Table 9. First electron affinity of some elements
Element	EA (kJ/mol)
phosphorus	72
sulfur	200
chlorine	349
argon	unbound